A neutral Ga self-interstitial in La<sub>8</sub>Ga<sub>2</sub>Si in #2 (33-atom cell) was studied in r2SCAN meta-GGA, where its density of states within about 0.4 eV of the Fermi level equals 1.002 states/eV per atom.
Within AM05, Ga<sub>7</sub>P<sub>2</sub>As<sub>4</sub>Sb in #160 (remark: doubtful: it includes the strain energy of another functional's geometry) is found to have a formation energy of -0.3 eV per atom.
MnIrPtAu in #47 was studied in r2SCAN meta-GGA (remark: not the ground state), where its net magnetic moment equals 1.1 μB per atom.
Within r2SCAN+rVV10, Ta<sub>5</sub>Fe in #123 (+2.4% biaxial strain in the (100) plane, other dimensions held) is found to have a density of states within about 0.2 eV of the Fermi level of 0.900 states/eV per atom, a spin polarisation near the Fermi level of 5.54 %, a largest spin moment on one atom of 1.855 μB, an energy relative to the unstrained cell of 25.73 meV/atom and a mean in-plane stress, positive in tension of 9.643 GPa.
Within r2SCAN meta-GGA, monocalcium silicate-walstromite is found to have a mean Bader charge (Ca) of 1.65 e, a mean Bader charge (Si) of 3.31 e and a mean Bader charge (O) of -1.65 e.
alpha-FeC<sub>2</sub>O<sub>4</sub>·2H<sub>2</sub>O was studied in r2SCAN+U+rVV10, where its mean Bader charge (Fe) equals 1.53 e, its mean Bader charge (H) equals 0.65 e, its mean Bader charge (C) equals 1.74 e and its mean Bader charge (O) equals -1.27 e.
Within r2SCAN meta-GGA, Nb<sub>2</sub>RuPtSn<sub>2</sub> in #122 is found to have a hole mass (in the ab plane) of 0.90 m_e and a hole mass (along c) of 4.6 m_e.
Within r2SCAN meta-GGA, molybdenum dinitride in #194 is found to have an electron mass (in the ab plane) of 1.4 m_e and an electron mass (along c) of 0.97 m_e.
RhPoBr in C2/m was studied in r2SCAN+rVV10, where its formation energy equals -0.4 eV per atom.
A neutral P-on-As antisite (site 1 of 5) in InGa<sub>6</sub>P<sub>2</sub>As<sub>5</sub> in #44 (28-atom cell) was studied in r2SCAN+D4, where its calculated widest gap near the Fermi level equals 1.130 eV and its calculated gap between filled and empty levels equals 1.130 eV.
TlGe<sub>2</sub>Te<sub>3</sub> in #162 (temperature: 300) was studied in Boltzmann equation in PET-MAD, on a structure that the potential relaxed and DFT didn't, where its share of the lattice thermal conductivity that is tunnelling between modes at 300 K by the Boltzmann equation in a learned potential equals 25.54 %, its share of the heat-carrying phonons' scattering that is by four-phonon collisions at 300 K by the Boltzmann equation in a learned potential equals 14.2 %, its free path beyond which half of the heat is carried at 300 K by the Boltzmann equation in a learned potential equals 13.6 nm, its lattice thermal conductivity along a at 300 K by the Boltzmann equation in a learned potential equals 0.52 W/(m K), its lattice thermal conductivity along b at 300 K by the Boltzmann equation in a learned potential equals 0.52 W/(m K) and its lattice thermal conductivity along c at 300 K by the Boltzmann equation in a learned potential equals 0.32 W/(m K).
Ca<sub>6</sub>Sn<sub>2</sub>NSe in #225 was studied in r2SCAN+rVV10, where its bulk modulus equals 48 GPa.
Within r2SCAN+rVV10, the (001) surface of Sr3Pd2 in I4/mmm is found to have a work function of 3.1 eV.
Within r2SCAN meta-GGA, CaLaRhPd in #38 is found to have a reflectance (450 nm) of 51 %, a reflectance (550 nm) of 52 %, a reflectance (633 nm) of 52 % and a reflectance (650 nm) of 52 %.
Within r2SCAN meta-GGA, NbVO<sub>5</sub> in #62 (remark: without LO-TO splitting) is found to have a highest zone-center phonon frequency of 1046 cm⁻¹.
Pb(001) on ZrO2-ended BaZrO3(001) (cubic perovskite structure) was studied in r2SCAN+rVV10 (remark: this method failed a lab check: a work of adhesion's change between two substrates), where its work of separation equals 0.49 J/m², its work of adhesion (at most twice the metal's surface energy) equals 0.49 J/m² and its contact angle equals 87 degrees.
Within r2SCAN meta-GGA, NaZnBi<sub>6</sub> in #11 is found to have a calculated band gap of 0.0 eV.
Within r2SCAN+rVV10, SbN<sub>2</sub>Se<sub>2</sub> in #12 is found to have a volume of 25 Å³ per atom.
Within r2SCAN meta-GGA, MgIn<sub>3</sub> in #221 is found to have an electron phonon coupling lambda of 0.58, a three lowest branches share of lambda of 42 %, a superconducting temperature of 1.1 K, a superconducting temperature anisotropic of 1.1 K, a superconducting temperature by McMillan's formula of 1.3 K and a superconducting temperature by Allen and Dynes formula of 1.3 K.
C<sub>22</sub>H<sub>14</sub>Cl<sub>2</sub>F<sub>4</sub>N<sub>6</sub>O<sub>2</sub>Zn in #5 was studied in r2SCAN+rVV10, where its formation energy equals -0.3 eV per atom.
Within r2SCAN+U, NaSr<sub>3</sub>CoO<sub>6</sub> in #167 is found to have an energy above hull of 13 meV/atom and a density of 4.97 g/cm³.
C<sub>5</sub>H<sub>4</sub>O<sub>4</sub> in #63 was studied in r2SCAN+rVV10, where its volume equals 10 Å³ per atom. In experiments on C5H4O4 (Cmcm), the volume is 10.39 Å³/atom (150 K, diffraction).
Zr<sub>3</sub>Pt<sub>2</sub>AuAl<sub>3</sub> in #189 was studied in r2SCAN meta-GGA, where its wavelength (dip in reflectance) equals 600 nm and its reflectance (dip in reflectance) equals 54 %.
Hf<sub>2</sub>PtPd in #65 (on the lattice of Ti2PtPd) was studied in TM, where its density of states within about 0.2 eV of the Fermi level equals 0.685 states/eV per atom and its mean Fermi velocity equals 6.064 10⁵ m/s.